Sc₄As₃Te in Cmmm was studied in GGA-PBEsol, where its lowest zone-center optical phonon frequency (negative if imaginary) equals 91.61 cm⁻¹, its e-ph coupling constant equals 0.185 and its electron mean free path (EMFP) at 300 K equals 12.76 nm.
the RhZn₅ (103) surface in Immm (outermost layer RhZn₅, subsurface RhZn₅) was studied in r²SCAN, where its work function φ equals 4.63 eV.
PbGeSn₂Se₃Te in Amm2 was studied in HISS (remark: doubtful: it includes the strain energy of another functional's geometry), where its mixing energy relative to Pb₂Sn₂Se₃Te and Ge₂Sn₂Se₃Te in the Amm2 structure equals -6.487 meV/atom.
Mg at the Cu position (MgCu) in Cu₂CdGeSe₂S₂ in C2 (in the growth limit that most favours this defect) was studied in r2SCAN with HSE06 band edges, where its defect formation energy at the valence band maximum (q = +1) equals -0.03 eV and its defect formation energy at the valence band maximum (q = 0) equals 1.16 eV.
Sr₂TcO₃N in Cmcm was studied in r²SCAN, where its average QTAIM charge of Sr equals 1.58 e, its average QTAIM charge of Tc equals 2.04 e, its average QTAIM charge of O equals -1.34 e and its average QTAIM charge of N equals -1.20 e.
spinel FeV₂O₄ was studied in rev-vdW-DF2, where its spin moment per Fe atom equals 3.07 μ_B and its spin moment per V atom equals 1.46 μ_B. In the lab, it shows an ordered moment of 0.85 μB (spinel, for V).
The (110) surface of Ag2HgGeTe3S in Cm (ending in half a plane of Te over Hg) was studied in r2SCAN+rVV10, where its work function φ equals 5.09 eV.
Within optB86b-vdW, Rh₂In₂Sn in P3̄m1 is found to have a density of states N(E) averaged over approximately E_F ± 0.2 eV of 0.454 states/eV per atom.